Calculated properties

Formula, Space group, System, Theory, Remark, Result, experiment
barium iron tantalate, "Fm-3m, cubic", -, HSE06+BSE, not the ground state, binding energy of the lowest direct exciton 0.485 eV; refractive index at 589 nm with excitons 2.280, -
NaC9H7O7, "P-1, triclinic", uniaxial strain ε = -1% along [001], DFT (r2SCAN), doubtful: two programs disagree under PBEsol, lattice constant b 7.092 Å; longest distance from O to its first shell of neighbours 1.474 Å, "NaC9H7O7 (P-1): a = 7.053, b = 7.124, c = 10.566 Å (single crystal, 296 K, single-crystal X-ray diffraction, on the paper's own axes)"
Ba3Gd4O9, "R3, rhombohedral", -, DFT (r2SCAN), -, electron mass (in the ab plane) 0.89 m_e; electron mass (along c) 0.59 m_e, -
CaZrGeO5, "P-1, triclinic", -, DFT (r2SCAN), -, rms displacement along one axis at 0 K (Ca) 0.053 Å; rms displacement along one axis at 0 K (Zr) 0.034 Å; rms displacement along one axis at 0 K (Ge) 0.035 Å; rms displacement along one axis at 0 K (O) 0.058 Å, -
Zr2Te3, "P2_1/m, monoclinic", -, r²SCAN+rVV10, -, bulk modulus 48 GPa, -
YZrN2, "P4/mmm, tetragonal", -, HISS, -, density of states within about 0.2 eV of the Fermi level 0.185 states/eV per atom; mean Fermi velocity 10.59 10⁵ m/s, -
LiCaCoH6, "F-43m, cubic", -, SCAN0, -, computed band gap 5.7 eV, -
Ni7Cu4Si, "Pmmm, orthorhombic", -, DFT (r2SCAN), -, bulk modulus 206 GPa, -
4H-SiC, P63mc, interstitial H next to interstitial H, hybrid DFT (HSE06), -, transition level above valence band (+2/0) 0.77 eV; transition level below conduction band (+2/0) 2.37 eV; transition level above valence band (0/-2) 2.81 eV; transition level below conduction band (0/-2) 0.33 eV, -
VAgAu4, "Pmmm, orthorhombic", -, DFT (r2SCAN), -, computed band gap with spin-orbit coupling 0.00 eV, -
HfZr5N5, "C2/m, monoclinic", -, DFT (r2SCAN), -, field gradient Vzz (Hf) 11.0 ×10²¹ V/m²; field gradient's asymmetry (Hf) 0.70; quadrupole coupling size (Hf) 895 MHz; highest NQR line (Hf) 182 MHz, -
Fm-3m NbN(100) on Pnma GeS(100), -, -, r²SCAN+rVV10, -, shortest distance across 2.76 Å; interface dipole -0.641 eV, -
HfTiMoAu, P4mm, -, DFT (r2SCAN), -, computed band gap with spin-orbit coupling 0.00 eV, -
LaInBi2, "P4/mmm, tetragonal", -, r²SCAN+rVV10, -, width of hyperbolic range 0.00 eV; mean interband ε2 from 800 to 2500 nm 41, -
Bi2MoO6, P21/c, -, BLYP, it relaxed far from the starting structure, lattice constant a 17.782 Å; lattice constant b 23.707 Å; lattice constant c 5.900 Å; cell angle β 90.42 degrees, -
PbBiO(PO4), P-1, at 300 K, DFT (r2SCAN), -, frequency below which heat is carried (50%) 33 cm-1; frequency below which heat is carried (90%) 286 cm-1, -